Calculated properties

crystal  space group  system  experimental value  theory  remark  result
CoCu4Ge2S7  C2, No. 5  -  -  DFT-r2SCAN  -  vibrational entropy (50 K) 42 J/(mol K); vibrational entropy (100 K) 133 J/(mol K); vibrational entropy (200 K) 294 J/(mol K); vibrational entropy (298 K) 413 J/(mol K); vibrational entropy (600 K) 644 J/(mol K); vibrational entropy (1000 K) 819 J/(mol K)
Ga4PtIr  I41/amd, No. 141  -  -  DFT-r2SCAN  -  energy above hull 35 meV/atom; cohesive energy 4.56 eV/atom; states at Fermi level 0.43 per eV per atom; unenhanced Sommerfeld coefficient 6.12 mJ/(mol K²); density 10.72 g/cm³; formation energy with spin-orbit coupling -0.514 eV/atom
ordered Hf0.5Zr2.5C2  C2/m, No. 12  -  -  DFT-r2SCAN  -  energy above hull 63 meV/atom; cohesive energy 7.36 eV/atom; states at Fermi level 0.41 per eV per atom; unenhanced Sommerfeld coefficient 4.85 mJ/(mol K²); density 7.30 g/cm³; formation energy with spin-orbit coupling -0.830 eV/atom
Ga7AuY2  P4mm, No. 99  -  -  DFT-r2SCAN  -  energy above hull 42 meV/atom; cohesive energy 3.66 eV/atom; states at Fermi level 0.20 per eV per atom; unenhanced Sommerfeld coefficient 4.7 mJ/(mol K²); density 7.48 g/cm³; formation energy with spin-orbit coupling -0.512 eV/atom
RuNaOBr4  C2/m, No. 12  -  -  r2SCAN+rVV10  -  energy above hull 66 meV/atom; cohesive energy 3.22 eV/atom; states at Fermi level 0.54 per eV per atom; unenhanced Sommerfeld coefficient 8.89 mJ/(mol K²); density 4.63 g/cm³
NiFeSe4  C2/m, No. 12  -  -  PBEsol+DMFT  -  electronic heat capacity coefficient γ 30.378 mJ/(mol K²)
AlGaPtSc  C2/m, No. 12  -  -  DFT-r2SCAN  -  energy above hull 23 meV/atom; cohesive energy 5.04 eV/atom; states at Fermi level 0.37 per eV per atom; unenhanced Sommerfeld coefficient 3.52 mJ/(mol K²); density 8.19 g/cm³; formation energy with spin-orbit coupling -1.002 eV/atom
1T-TaS2  -  -  Sommerfeld coefficient = 1.401 mJ/(mol K²) (1T, powder, quenched; linear fit, large low-T deviation, may include impurity contribution, low-temperature heat capacity), density = 7.16 g/cm³ (1s, x-ray); TaS2 (P63/mmc): formation enthalpy = -354 kJ/mol (powder, Kubaschewski's thermochemical tables); TaS2 (phase not stated): cohesive energy = 5.87 eV per atom  r2SCAN+rVV10  -  energy above hull 23 meV/atom; cohesive energy 6.02 eV/atom; states at Fermi level 0.49 per eV per atom; unenhanced Sommerfeld coefficient 3.45 mJ/(mol K²); density 6.97 g/cm³; formation energy with spin-orbit coupling -1.181 eV/atom
MoHfB4  P6/mmm, No. 191  -  -  PBEsol+DMFT  -  electronic heat capacity coefficient γ 5.730 mJ/(mol K²)
Ir2AlSr6O12  C2/m, No. 12  -  -  DFT-r2SCAN  -  vibrational entropy (50 K) 32 J/(mol K); vibrational entropy (100 K) 128 J/(mol K); vibrational entropy (200 K) 328 J/(mol K); vibrational entropy (298 K) 487 J/(mol K); vibrational entropy (600 K) 813 J/(mol K); vibrational entropy (1000 K) 1071 J/(mol K)
In3RhSc6  P21/m, No. 11  -  -  DFT-r2SCAN  -  energy above hull 72 meV/atom; cohesive energy 4.22 eV/atom; states at Fermi level 0.60 per eV per atom; unenhanced Sommerfeld coefficient 14.1 mJ/(mol K²); density 5.51 g/cm³
Cu2CdGeS4  I-42m  -  -  DFT-r2SCAN  -  vibrational entropy (50 K) 33.6 J/(mol K); vibrational entropy (100 K) 91.2 J/(mol K); vibrational entropy (200 K) 187.2 J/(mol K); vibrational entropy (298 K) 256.0 J/(mol K); vibrational entropy (600 K) 388.8 J/(mol K); vibrational entropy (1000 K) 488.8 J/(mol K)
SnY2N  R-3m, No. 166  -  -  DFT-r2SCAN  -  energy above hull 111 meV/atom; cohesive energy 5.37 eV/atom; states at Fermi level 0.27 per eV per atom; unenhanced Sommerfeld coefficient 2.52 mJ/(mol K²); density 6.20 g/cm³; formation energy with spin-orbit coupling -1.296 eV/atom
Bi2Sn4Ba  C2/m, No. 12  -  -  r2SCAN+rVV10  -  energy above hull 140 meV/atom; cohesive energy 3.24 eV/atom; states at Fermi level 0.39 per eV per atom; unenhanced Sommerfeld coefficient 6.51 mJ/(mol K²); density 7.91 g/cm³; formation energy with spin-orbit coupling -0.211 eV/atom
Zn17NbZr  R3m, No. 160  -  -  DFT-r2SCAN  -  energy above hull 52 meV/atom; cohesive energy 2.05 eV/atom; states at Fermi level 0.28 per eV per atom; unenhanced Sommerfeld coefficient 12.7 mJ/(mol K²); density 7.82 g/cm³
ordered Cs1.5K0.5HfO3  Ama2, No. 40  -  -  r2SCAN, harmonic  -  ratio of the lowest phonon gap's upper edge to its lower (1 if there is no gap) by r2SCAN 1.07; zero-point energy by r2SCAN 45.2 meV per atom; vibrational entropy at 298 K by r2SCAN 195.6 J/(mol K)
LiNbO3-type SnMgO3  -  -  -  r2SCAN, harmonic  -  ratio of the lowest phonon gap's upper edge to its lower (1 if there is no gap) by r2SCAN 1.16; zero-point energy by r2SCAN 71.7 meV per atom; vibrational entropy at 298 K by r2SCAN 80.5 J/(mol K)
PdCo4Hf  F-43m, No. 216  -  -  DFT-r2SCAN  -  energy above hull 70 meV/atom; cohesive energy 5.13 eV/atom; states at Fermi level 1.07 per eV per atom; unenhanced Sommerfeld coefficient 15.18 mJ/(mol K²); density 11.12 g/cm³; formation energy with spin-orbit coupling -0.241 eV/atom
a-Ta2O5-La2O3-Al2O3 (23 mol% La2O3 and 17 mol% Al2O3, balance Ta2O5)  -  -  -  r2SCAN+rVV10  a learned potential made the glass  vibrational entropy at 300 K 2.44 k_B per atom; zero-point energy 71.0 meV/atom
ordered W0.5Mo0.5Si0.5Ge1.5  Cm, No. 8  -  -  PBEsol+DMFT  -  electronic heat capacity coefficient γ 1.119 mJ/(mol K²)
NiV  P4/mmm, No. 123  uniaxially strained by +1% along [001], zero transverse strain  -  PBEsol+DMFT  -  electronic heat capacity coefficient γ 6.118 mJ/(mol K²)
NiRhTeO6  P42nm  -  -  r2SCAN+U  -  vibrational entropy (50 K) 4.5 J/(mol K); vibrational entropy (100 K) 26.1 J/(mol K); vibrational entropy (200 K) 87.3 J/(mol K); vibrational entropy (298 K) 144.9 J/(mol K); vibrational entropy (600 K) 276.3 J/(mol K); vibrational entropy (1000 K) 385.2 J/(mol K)
Hf5Sn3S  P63/mcm  -  -  DFT-r2SCAN  -  energy above hull 0.0 meV/atom; cohesive energy 5.71 eV/atom; states at Fermi level 0.38 per eV per atom; unenhanced Sommerfeld coefficient 8.01 mJ/(mol K²); density 11.64 g/cm³; formation energy with spin-orbit coupling -0.768 eV/atom
Ni2ZrAs2  I4/mmm, No. 139  -  -  PBEsol+DMFT  -  electronic heat capacity coefficient γ 6.240 mJ/(mol K²)
CrHgAsO6  P312, No. 149  -  -  r2SCAN+U  -  energy above hull 95 meV/atom; states at Fermi level 0.03 per eV per atom; unenhanced Sommerfeld coefficient 0.54 mJ/(mol K²); density 6.85 g/cm³; formation energy with spin-orbit coupling -1.282 eV/atom
Sm2SiO4Se  Pbcm, No. 57  -  -  DFT-r2SCAN  -  vibrational entropy (50 K) 16.8 J/(mol K); vibrational entropy (100 K) 53.6 J/(mol K); vibrational entropy (200 K) 123.2 J/(mol K); vibrational entropy (298 K) 178.4 J/(mol K); vibrational entropy (600 K) 296.0 J/(mol K); vibrational entropy (1000 K) 392.8 J/(mol K)
SnAg3  P63/mmc, No. 194  -  SnAg3 (Pmmn): density = 9.83 g/cm³ (aged filings); SnAg3 (ε, Pmmn): formation enthalpy = -16.7 kJ/mol, or -0.0433 eV/atom (298 K, nominal composition Ag0.744Sn0.256, tin solution calorimetry)  DFT-r2SCAN  -  energy above hull 24 meV/atom; cohesive energy 2.94 eV/atom; states at Fermi level 0.26 per eV per atom; unenhanced Sommerfeld coefficient 2.48 mJ/(mol K²); density 9.74 g/cm³; formation energy with spin-orbit coupling 0.026 eV/atom
a-B0.49H0.3N0.21 (ρ = 2.651 g/cm³)  -  -  -  r2SCAN+rVV10  a learned potential made the glass; the glass is under strong stress  vibrational entropy at 300 K 0.538 k_B per atom; zero-point energy 195 meV/atom
Al2SiTe  I-42d  -  -  r2SCAN, harmonic  -  ratio of the lowest phonon gap's upper edge to its lower (1 if there is no gap) by r2SCAN 1.04; zero-point energy by r2SCAN 43.3 meV per atom; vibrational entropy at 298 K by r2SCAN 114.0 J/(mol K)
Ga3Ir4V  I4/mmm, No. 139  -  -  DFT-r2SCAN  -  energy above hull 52 meV/atom; cohesive energy 5.70 eV/atom; states at Fermi level 0.21 per eV per atom; unenhanced Sommerfeld coefficient 4.00 mJ/(mol K²); density 15.38 g/cm³; formation energy with spin-orbit coupling -0.463 eV/atom
LiThPt2Ga2  P-3m1  -  -  DFT-r2SCAN  -  energy above hull 0.0 meV/atom; cohesive energy 5.07 eV/atom; states at Fermi level 0.50 per eV per atom; unenhanced Sommerfeld coefficient 7.14 mJ/(mol K²); density 11.59 g/cm³; formation energy with spin-orbit coupling -0.975 eV/atom
HfFe2Al  Fm-3m  -2% uniaxial strain along [110]  -  PBEsol+DMFT  -  electronic heat capacity coefficient γ 24.440 mJ/(mol K²)